Calculated properties

Ni₃Pt₂Cu (space group #12); r2SCAN meta-GGA; calculated electronic band gap 0.00 eV
Ba₃Sn₃N₄ (space group #1); r2SCAN meta-GGA; calculated electronic band gap 0.00 eV
Ba₂SrS₃ (space group #71); DD-r2SCANH; calculated electronic band gap 3.76 eV
C22H12N6NiS4 (space group P-1); HSE06 hybrid DFT; calculated electronic band gap 0.41 eV
Ga6PAs5 (space group Cm); PBEsol+D3(BJ); calculated electronic band gap 0.61 eV
LaPdP (space group #187); HSE03+SOC; calculated electronic band gap 0.00 eV
rock-salt MgSe (space group #225), +2.4% uniaxial strain along [001]; HSE06 hybrid DFT; calculated electronic band gap 2.48 eV; vs lab value: unstrained MgSe (zincblende, F-43m): band gap 4.0 eV
C14H10N4O4 (space group P-1), -2.4% uniaxial strain along [100], other dimensions held; r2SCAN meta-GGA; calculated electronic band gap 2.81 eV
wurtzite CdS (space group #186), +2.25% shear strain between [0001] and [1-100]; HSE06 hybrid DFT; calculated electronic band gap 1.97 eV; vs lab value: unstrained CdS (hexagonal, P63mc): band gap 2.42 eV
ZnSnTeO₆ (space group #102); DD-r2SCANH with spin-orbit coupling; calculated electronic band gap 3.77 eV
Y₃PdAg₂ (space group #123), on the lattice of Sc3PdAg2; DFT-LDA; calculated electronic band gap 0.00 eV
Cs2Sr2IrO6 (space group C2/m); HSE06 hybrid DFT; calculated electronic band gap 2.33 eV
NaPuI₄ (space group #12); r2SCAN+rVV10; calculated electronic band gap 1.00 eV
SrPd₃O₄ (space group #223); HSE06 hybrid DFT; calculated electronic band gap 0.31 eV; vs lab value: band gap 0.22 eV (cubic NaPt3O4-type, ceramic, transport measurements)
Ba₃Ge₄P₆ (space group #11); DD-r2SCANH with spin-orbit coupling; calculated electronic band gap 1.23 eV
Ba₇Cu₃ (space group #186); r2SCAN meta-GGA; calculated electronic band gap 0.00 eV
CuNiFe₂Cr₈S₁₆ (space group #160); HSE06 hybrid DFT; calculated electronic band gap 0.87 eV
C₁₆H₁₂ClFO₂S (space group #2); r2SCAN+rVV10; calculated electronic band gap 2.76 eV
monoclinic GeP (space group #12); revTPSS; calculated electronic band gap 0.81 eV; vs lab value: band gap 0.9 eV
Ac2Ge2O7 (space group P212121); HSE06 hybrid DFT; calculated electronic band gap 5.44 eV
YHf₅N₆(010) slab (space group #12), 9.6 Å film; HSE06 hybrid DFT; calculated electronic band gap 0.00 eV
NaNiAlF₆ (space group #102); HSE06 hybrid DFT; calculated electronic band gap 6.54 eV
Zn₇Se₆Te (space group #160); r2SCAN meta-GGA; calculated electronic band gap 0.94 eV
argutite (GeO₂), start: r²SCAN; GW (G₀W₀@r2SCAN); calculated electronic band gap 4.50 eV; vs lab value: optical gap 5.35 eV (rutile, direct-allowed transition)